Crystal	Space group	System	Functional	Computed electronic band gap [eV]	experiment
rhombohedral Na3Cr3VSe8	R-3m	-	HSE06	0.37	-
tetragonal IrPtNi3Al5	P4mm	-	HSEsol	0.00	-
La4NiCo3O12	P-1	-	HSE06	1.64	-
Cs2NpO2Cl4	C2/m	-	HSE06	3.43	-
orthorhombic SrPbHf2S5O	Imm2	-	HSE06	1.54	-
orthorhombic CdBe2Se3	Fdd2	-	GW (G0W0@HSE06)	3.98	-
RuTe2	Pa-3	-	HSE06	0.74	band gap 0.39 eV (single crystal, optical absorption)
K2CdPb	Cmcm	-	HSE06	0.21	-
monoclinic MgHf2N	C2/m	-	HISS	0.00	-
orthorhombic Cu3AsSe2S2	Cmm2	1/1 SL	r2SCAN	0.00	-
trigonal TlMnFeCl6	P312	-	r2SCAN+U+rVV10	1.40	-
trigonal CuScSe2	P3m1	-	HSE06	1.56	-
Zr3RhCo2Ga3	P-62m	-	HSEsol	0.00	-
cubic Rh7Au	Fm-3m	-	r2SCAN	0.00	-
orthorhombic tungstia	Ima2	-	DD-r2SCANH with spin-orbit coupling	3.57	WO3 (phase not stated): band gap 2.7 eV (indirect, approximate)
NbTe2	P-6m2	-3% uniaxial strain along [1-100]	HISS	0.00	unstrained NbTe2 (C2/m): band gap 0 eV (a metal, no gap)
monoclinic ordered BaMg0.5Zn0.5Ag3	C2/m	-	r2SCAN	0.00	-
BaCa6V4O17	R-3m	-	HSE06	4.08	-
orthorhombic bismuth orthotantalate	Pnna	-	HSE06	4.51	BiTaO4 (P-1): band gap 3.06 eV (powder, UV-vis diffuse reflectance)
Pt2Ir3Al5	P4/mmm	-	r2SCAN	0.00	-
hexagonal U3Ru2NiAl3	P-62m	-	vdW-DF-cx+SOC	0.00	-
tetragonal WCoPt2	I4/mmm	spin-unpolarized	SOGGA11	0.00	-
C10H9ClN2O4	Pc	-	HSE06	3.72	-
rhombohedral ordered In0.6Ga0.4P0.6Sb0.4	R3m	-	PBEsol+D3(BJ)	0.00	-